{"formula": "gallium arsenide GaAs", "case": "biaxially strained by -3% in the (001) plane", "xc": "MS2", "volume [Å³ per atom]": 21.8, "measured": "unstrained GaAs (F-43m): volume 22.59 Å³/atom (diffraction)"}
{"formula": "yttrium platinum hydride YPt3H3", "sg": "P6_3/mmc", "xc": "r2SCAN", "volume [Å³ per atom]": 11.5}
{"formula": "cesium niobium nitride CsNbN2", "sg": "Fd-3m", "xc": "r²SCAN+rVV10", "volume [Å³ per atom]": 21.8}
{"formula": "AlBP2", "sg": "P-4m2", "xc": "PBEsol", "volume [Å³ per atom]": 15.7}
{"formula": "calcium iron fluoride CaFeF6", "sg": "P-1", "xc": "r²SCAN+U", "volume [Å³ per atom]": 13.9}
{"formula": "B1 KBr", "xc": "LDA", "volume [Å³ per atom]": 32.3, "measured": "volume 35.94 Å³/atom (diffraction)"}
{"formula": "MgBe5N4", "sg": "P63mc", "xc": "PBE", "volume [Å³ per atom]": 7.4}
{"formula": "thallium copper sulfide TlCu2S2", "sg": "I4/mmm", "xc": "r²SCAN+rVV10", "volume [Å³ per atom]": 18.7, "measured": "volume 19.09 Å³/atom (diffraction)"}
{"formula": "Hf2CoNi2Si4", "sg": "Imm2", "xc": "PBEsol", "volume [Å³ per atom]": 15.0}
{"formula": "A15 V3Ir", "xc": "PET-OMAD-S (machine-learned potential)", "volume [Å³ per atom]": 13.2, "measured": "volume 13.70 Å³/atom (diffraction)"}
{"formula": "VTaCO", "sg": "P-6m2", "xc": "r2SCAN", "volume [Å³ per atom]": 11.7}
{"formula": "platinum thorium chloride PtTh2Cl2", "sg": "R-3m", "xc": "r²SCAN+rVV10", "volume [Å³ per atom]": 28.6}